Computed values

Q: What does r²SCAN+D4 give for Hg2AsCl (space group Pmma)?
A: The average volume per atom is 29.3 Å³/atom.

Q: What does r²SCAN+rVV10 give for trigonal Nb₂CSb₂ (space group P-3m1, #164)?
A: The average volume per atom is 19.4 Å³/atom.

Task: estimate the DFT-PBEsol result for cubic rubidium sulfide (under biaxial strain of +1.2% in the (110) plane).
Answer: average volume per atom 38.0 Å³/atom
In experiments on unstrained Rb2S (Fm-3m), the volume is 37.31 Å³/atom (diffraction).

Q: What does DFT-r2SCAN give for cubic Ac₃Cu₃Sb₄ (actinium copper antimonide) (space group I-43d, #220)?
A: The average volume per atom is 26.2 Å³/atom.

Q: What does PET-OMat-S (machine-learned potential) give for Nowotny–Juza MgLiAs (10 GPa)?
A: The average volume per atom is 17.0 Å³/atom.

Task: estimate the r²SCAN+rVV10 result for monoclinic strontium azide (Sr(N₃)₂) (space group C2/c, #15).
Answer: average volume per atom 14.3 Å³/atom

Task: estimate the r²SCAN+rVV10 result for orthorhombic NiIr₂Zn₅ intermetallic (space group Pbam, #55).
Answer: average volume per atom 13.0 Å³/atom

Q: What does PBE+D3(BJ) give for hexagonal Al₂TeSe (space group P-6m2, #187)?
A: The average volume per atom is 27.4 Å³/atom.

Q: What does DFT-HSE06 give for cubic calcium hexaboride (CaB₆) (space group Pm-3m, #221)?
A: The average volume per atom is 10.1 Å³/atom.
In experiments on CaB6 (Pm-3m), the volume is 10.17 Å³/atom (diffraction).

Task: estimate the r²SCAN+rVV10 result for orthorhombic K₂CoTe₂ (potassium cobalt telluride) (space group Ibam, #72).
Answer: average volume per atom 34.0 Å³/atom

Q: What does DFT-r2SCAN give for CsBr3 (space group Pnma)?
A: The average volume per atom is 40.4 Å³/atom.

Task: estimate the PET-MAD-S 1.6+D3(BJ) (machine-learned potential) result for rock-salt strontium sulfide (ε_[111] = -1.2%, uniaxial).
Answer: average volume per atom 27.1 Å³/atom
In experiments on unstrained SrS (Fm-3m), the volume is 27.27 Å³/atom (diffraction).